Ag2BaSnS4 [I222] by DFT (PBE) => density 4.76 g/cm3, E_hull (compound itself excluded from the hull) -43 meV atom⁻¹, E_coh per atom 3.58 eV per atom; vs experiment: density 4.99 g/cm³ (orthorhombic, single crystal, X-ray density)
Tl₂PdCl₄ [No. 123], neutral vacancy on the Cl sublattice, Cl-rich by r2SCAN+rVV10 => formation enthalpy 2.54 eV
TiBrCl [No. 129], (101)-oriented surface, 10.8 Å film by WC => largest on-site spin moment 2.184 μB
antifluorite Li2Te [Fm-3m] by GLLB-SC => reciprocal of the direction-averaged inverse hole effective mass 0.526 m₀
fcc Tc by SevenNet-l3i5 (machine-learned potential) => longitudinal sound speed in the polycrystalline material 5.742 km/s, v_t (polycrystal) 2.201 km/s, θ_D from elastic constants 303.7 K; vs experiment: Tc (P63/mmc): Debye temperature 454 K (compiled low-temperature limit); Tc (hcp, P63/mmc): longitudinal speed of sound 6220 m/s (polycrystal, 298 K), transverse speed of sound 3270 m/s (polycrystal, 298 K)
LuBN2 [R-3m] by DFT (PBE) => density 6.58 g/cm3, E_hull (compound itself excluded from the hull) 159 meV atom⁻¹, E_coh per atom 6.59 eV per atom
delafossite CuRhO2 [R-3m] by r2SCAN meta-GGA => cell volume per atom 11.8 Å^3/atom; vs experiment: volume 11.71 Å³/atom (diffraction)
HfFeGe [P31m], neutral Ge vacancy (next to 3 Fe and 6 Hf), 27-atom cell, from the pure elements by r2SCAN meta-GGA (remark: doubtful: it includes the strain energy of another functional's geometry) => formation enthalpy 1.43 eV
ordered Hf₀.₅Zr₀.₅N [No. 123] by DFT (PBE) => N(E) within ~0.4 eV of E_F 0.311 states/eV per atom
Mg₈Pb₃Ge [No. 221] by PET-OMAD-S (machine-learned potential) => v_t (polycrystal) 2.339 km/s, θ_D from elastic constants 262.1 K
CdHg₂SeTe₂ [No. 156] by HSE06 hybrid DFT => computed E_gap 0.00 eV
GdPdN [No. 129] by DFT (PBE) => density 9.72 g/cm3, E_hull (compound itself excluded from the hull) 123 meV atom⁻¹, E_coh per atom 5.17 eV per atom, DOS at the Fermi level 0.44 per eV per atom
Cs₃CoF₆ [No. 225] by r2SCAN meta-GGA (remark: without LO-TO splitting) => highest optical phonon frequency at Γ 547 cm⁻¹
ordered AlSe₀.₅S₀.₅ [No. 164], nanosheet, 2 layers by PBEsol+D3 => cleavage energy 0.27 J/m2
TaNi₄ [No. 87] by DFT (PBE) => density 11.39 g/cm3, E_hull (compound itself excluded from the hull) 38 meV atom⁻¹, E_coh per atom 5.69 eV per atom, DOS at the Fermi level 1.34 per eV per atom
rock-salt NaCl by DFT (PBE) => reciprocal of the direction-averaged inverse hole effective mass 1.370 m₀
ZrCuSn [No. 62], (101)-oriented surface by r2SCAN meta-GGA (remark: on (101), nearest to Cu and Zr) => r²SCAN co-adsorption energy of adjacent CH₄ fragments -0.60 eV
ScGa₂AlN₄ [No. 115] by DFT (PBEsol) => computed E_gap 2.23 eV
NiMo [Pm-3m] by DFT (PBE) => computed E_gap 0.00 eV
NbSiAs [No. 129] by linear response in PBEsol => electron-phonon interaction constant λ 0.17
Ag₂ZnGe [No. 216] by LDA (VWN) => computed E_gap 0.00 eV
La4Si3 [C2/c] by r2SCAN meta-GGA (remark: the magnetic order is undecided) => magnetic moment 0.40 μB per atom
B2 RuGa by r2SCAN meta-GGA => electrical resistivity at 300 K 10.6 μΩ·cm
NaW2O6 [P-4m2] by r2SCAN meta-GGA => cell volume per atom 15.1 Å^3/atom
ordered CsI₀.₅Br₀.₅ [No. 51], 2 + 2 superlattice by DFT (PBEsol) => cell volume per atom 42.3 Å^3/atom
RuCu2Al [P-3m1], on the lattice of AgCu2Al by DFT (PBEsol) => (ρλ)_c 10.63 10⁻¹⁶ Ω m²
BaLa₂Cr₂TiO₉ [No. 164], u: 5.8, double counting: following, kelvin: 600 by PBEsol+DMFT at 600 K with U = 5.8 eV, paramagnetic => largest screened local moment along one axis from paramagnetic DMFT 2.9 μB, maximum DMFT instantaneous local moment √⟨m_z²⟩ 3.02 μB
KRb2Au3Sb2 [R-3m], Sr substituting for K, 1 in 4 by DFT (PBEsol) (remark: doubtful) => ΔE_sub 0.28 eV
YBeBr [No. 164] by DFT (PBE) => density 3.85 g/cm3, E_hull (compound itself excluded from the hull) 21 meV atom⁻¹, E_coh per atom 4.00 eV per atom, DOS at the Fermi level 0.74 per eV per atom
TlC₂O₂ [No. 12] by HSE06, on the structure from r2SCAN => high-frequency dielectric constant (HSE06) 3.71
NaNb3Se6 [P-62m] by r2SCAN meta-GGA => density 5.22 g/cm3, E_coh per atom 4.67 eV per atom, DOS at the Fermi level 0.67 per eV per atom
LiSnBi [No. 216] by r2SCAN meta-GGA => density 7.19 g/cm3, E_hull (compound itself excluded from the hull) 117 meV atom⁻¹, E_coh per atom 2.54 eV per atom, DOS at the Fermi level 0.11 per eV per atom